First-principles data

| Formula | Space group | Method | Remark | K/G | P-wave velocity V$_{P}$ [km/s] | Transverse elastic wave velocity v$_{t}$ [km/s] | Average sound speed v$_{avg}$ [km/s] | Characteristic Debye temperature Θ [K] | Minimum lattice thermal conductivity κ$_{min}$ [W/(m K)] | expt. |
|---|---|---|---|---|---|---|---|---|---|---|
| C$_{10}$H$_{8}$CoN$_{2}$O$_{6}$V$_{2}$ | P$\bar{1}$ | r2SCAN+rVV10 | - | 2.34 | 4.40 | 2.30 | 2.57 | 345 | 1.0 | - |
| CuVF$_{6}$ | P$\bar{1}$ | DFT (r2SCAN) | - | 1.10 | 4.10 | 2.63 | 2.89 | 374 | 0.99 | - |
| Ta$_{3}$VRu$_{2}$ | P4/mmm | DFT (r2SCAN) | metallic, and in good metals electrons carry most of the heat | 2.52 | 5.20 | 2.65 | 2.97 | 354 | 0.93 | - |
| Nd$_{6}$Si$_{4}$S$_{17}$ | P$\bar{1}$ | DFT (r2SCAN) | - | 2.76 | 4.38 | 2.17 | 2.43 | 253 | 0.59 | - |
| YCrFe$_{11}$ | Imm2 | DFT (r2SCAN) | metallic, and in good metals electrons carry most of the heat | 1.78 | 5.74 | 3.25 | 3.61 | 454 | 1.2 | - |
| Sr$_{3}$Ga$_{4}$Ge$_{4}$ | C2/m | DFT (r2SCAN) | metallic, and in good metals electrons carry most of the heat | 1.66 | 4.21 | 2.43 | 2.70 | 280 | 0.61 | - |
| AgCrSe2 | R3m | DFT (r2SCAN) | - | 2.75 | 4.11 | 2.03 | 2.28 | 246 | 0.59 | longitudinal speed of sound = 3.65 km/s (at room temperature, by the ultrasonic pulse-echo method), transverse speed of sound = 1.78 km/s (at room temperature, by the ultrasonic pulse-echo method), mean speed of sound = 2.003 km/s (295 K, Debye average of pulse-echo speeds of sound), Debye temperature = 172 K (polycrystal, from elastic constants, from pulse-echo speeds of sound at room temperature) |
| BaSr$_{3}$Zn$_{4}$ | P4/mmm | DFT (r2SCAN) | metallic, and in good metals electrons carry most of the heat | 1.49 | 3.34 | 1.99 | 2.20 | 210 | 0.42 | - |
| Ba2ReO5 | Pnma | DFT (r2SCAN) | - | 1.99 | 4.42 | 2.43 | 2.70 | 325 | 0.84 | - |
| K$_{2}$SbCl$_{3}$F$_{2}$ | P2$_{1}$2$_{1}$2$_{1}$ | DFT (r2SCAN) | - | 2.16 | 3.12 | 1.67 | 1.87 | 190 | 0.42 | - |
| Y4PSe2 | R-3m | r2SCAN+rVV10 | metallic, and in good metals electrons carry most of the heat | 1.61 | 5.16 | 3.01 | 3.34 | 339 | 0.72 | - |
| MgBr2·9H2O | C2/c | r2SCAN+rVV10 | - | 2.44 | 3.77 | 1.94 | 2.17 | 303 | 0.94 | - |
| β-B$_{6}$O | - | DFT (r2SCAN) | - | 1.06 | 14.2 | 9.19 | 10.1 | 1548 | 4.8 | - |
| CaMg$_{2}$In$_{8}$ | C2/m | DFT (r2SCAN) | metallic, and in good metals electrons carry most of the heat | 3.68 | 3.10 | 1.39 | 1.56 | 159 | 0.38 | - |
| Sc$_{6}$Ge$_{2}$SbSe$_{3}$ | C2/m | DFT (r2SCAN) | metallic, and in good metals electrons carry most of the heat | 1.53 | 5.44 | 3.22 | 3.56 | 381 | 0.85 | - |
| HfVCo | Amm2 | DFT (r2SCAN) | metallic, and in good metals electrons carry most of the heat | 2.86 | 4.67 | 2.28 | 2.56 | 311 | 0.85 | - |
| Cs$_{2}$HgF$_{4}$ | I4/mmm | DFT (r2SCAN) | - | 3.07 | 2.91 | 1.39 | 1.56 | 165 | 0.40 | - |
| MnPd$_{4}$PtAs | P4/mmm | DFT (r2SCAN) | metallic, and in good metals electrons carry most of the heat | 2.61 | 4.74 | 2.39 | 2.68 | 319 | 0.85 | - |
| half-Heusler HoNiSb | - | DFT (r2SCAN) | - | 1.57 | 4.52 | 2.65 | 2.94 | 319 | 0.72 | - |
| Hf$_{2}$Zr$_{3}$In$_{3}$ | Immm | DFT (r2SCAN) | metallic, and in good metals electrons carry most of the heat | 2.24 | 4.27 | 2.26 | 2.52 | 268 | 0.62 | - |
| GeSi$_{3}$O$_{8}$ | P3$_{2}$21 | DFT (r2SCAN) | - | 1.05 | 5.53 | 3.58 | 3.93 | 500 | 1.3 | - |
| YSc$_{2}$AlN | P4/mmm | DFT (r2SCAN) | metallic, and in good metals electrons carry most of the heat | 1.28 | 7.45 | 4.61 | 5.08 | 570 | 1.3 | - |
| ZnMn$_{11}$O$_{16}$ | C222 | r2SCAN+U | - | 2.76 | 6.63 | 3.28 | 3.68 | 490 | 1.5 | - |
| Ba2Sr2Mg | I4/mmm | DFT (r2SCAN) | metallic, and in good metals electrons carry most of the heat | 1.65 | 2.75 | 1.59 | 1.77 | 140 | 0.23 | - |
| Mg$_{6}$ZnMnO$_{8}$ | P4/mmm | r2SCAN+U | - | 1.48 | 8.65 | 5.15 | 5.71 | 799 | 2.3 | - |
| La$_{4}$P$_{3}$ | I$\bar{4}$3d | r2SCAN+rVV10 | metallic, and in good metals electrons carry most of the heat | 1.96 | 4.54 | 2.50 | 2.79 | 281 | 0.61 | - |
| CsClO$_{3}$ | R3m | DFT (r2SCAN) | - | 1.85 | 2.90 | 1.63 | 1.81 | 200 | 0.47 | - |
| Cs2Al2O(PO4)2 | P-1 | DFT (r2SCAN) | - | 1.58 | 4.11 | 2.41 | 2.67 | 310 | 0.76 | - |
| defect chalcopyrite CdAl$_{2}$Te$_{4}$ | I$\bar{4}$ | r2SCAN+rVV10 | - | 1.82 | 3.39 | 1.91 | 2.12 | 199 | 0.40 | - |
| CaNiCuGa2 | I-4m2 | DFT (r2SCAN) | metallic, and in good metals electrons carry most of the heat | 3.93 | 4.31 | 1.88 | 2.12 | 245 | 0.67 | - |
| FeIr$_{2}$Al$_{3}$ | P4/mmm | DFT (r2SCAN) | metallic, and in good metals electrons carry most of the heat | 1.61 | 6.15 | 3.59 | 3.98 | 507 | 1.4 | - |
| Mg14NiBi | P-6m2 | DFT (r2SCAN) | metallic, and in good metals electrons carry most of the heat | 2.40 | 4.85 | 2.51 | 2.81 | 301 | 0.71 | - |